First-principles data

With r2SCAN+U, we obtain for NaCo2(SeO4)2(OH)·H2O (Cm) (remark: without LO-TO splitting) a highest Γ-point phonon frequency of 3581 1/cm.
Calculations on ZrRhPdAg (Pmmm) with HSE06 (remark: without LO-TO splitting) yield a highest Γ-point phonon frequency of 216 1/cm.
With r2SCAN, we obtain for Ba3ZnO4 (R-3c) (remark: without LO-TO splitting) a highest Γ-point phonon frequency of 579 1/cm.
With vdW-DF2, we obtain for cubic cesium silver bismuth bromide (remark: without LO-TO splitting) a highest Γ-point phonon frequency of 161 1/cm. Experiment gives it a highest zone-centre phonon of 177 cm⁻¹ (by Raman spectroscopy, on a single crystal).
With r2SCAN+U+rVV10, we obtain for potassium hexachloromanganate(II) (Im-3m) (remark: has imaginary modes; without LO-TO splitting) a highest Γ-point phonon frequency of 223 1/cm.
Calculations on Ca6Mg2C (Fm-3m) with r2SCAN (remark: without LO-TO splitting) yield a highest Γ-point phonon frequency of 393 1/cm.
With r2SCAN, we obtain for K3Co(CN)6 (P21/c) (remark: without LO-TO splitting) a highest Γ-point phonon frequency of 2208 1/cm.
Calculations on B5PAs2Sb2 (I-4m2) with PET-OMAD-S+D3(BJ) (machine-learned potential) (remark: without LO-TO splitting) yield a highest Γ-point phonon frequency of 718 1/cm.